As measured, Cs2Mo7O22 (C2/c, 124 atoms per cell, diffraction) is found to have a volume of the unit cell of 1898 Å³.

As measured, UP2Pb2O10 (P-1, 30 atoms per cell, diffraction) is found to have a volume of the unit cell of 460.6 Å³.

As measured, ZnGeP2 (chalcopyrite, I-42d, 16 atoms per cell) is found to have a volume of the unit cell of 321.7 Å³.

As measured, YRh2Ge2 (CeAl2Ga2 type, I4/mmm, Z = 2) is found to have a volume of the unit cell of 171.8 Å³.

As measured, FeH4SO6 (Pccn, Z = 4, 293 K, diffraction) is found to have a volume of the unit cell of 440.2 Å³.

As measured, Ba3Ho4O9 (R3, hexagonal axes, 48 atoms per cell, X-ray diffraction) is found to have a volume of the unit cell of 809.5 Å³.

As measured, Si2Ag6O7 (P21, 60 atoms per cell, diffraction) is found to have a volume of the unit cell of 823.9 Å³.

As measured, Sn2Rh (CuAl2 type, I4/mcm, Z = 4) is found to have a volume of the unit cell of 232.4 Å³.

NiPbSe2O6 (Cmc21, 40 atoms per cell, 293 K, diffraction) was studied experimentally, and its volume of the unit cell equals 575.8 Å³.

As measured, NaTbP4O12 (P21/c, 72 atoms per cell, 296 K, diffraction) is found to have a volume of the unit cell of 912.9 Å³.

YB12 (cubic, Fm-3m, Z = 4) was studied experimentally, and its volume of the unit cell equals 416.5 Å³.

AlCuO2 (P63/mmc, Z = 2, diffraction) was studied experimentally, and its volume of the unit cell equals 79.88 Å³.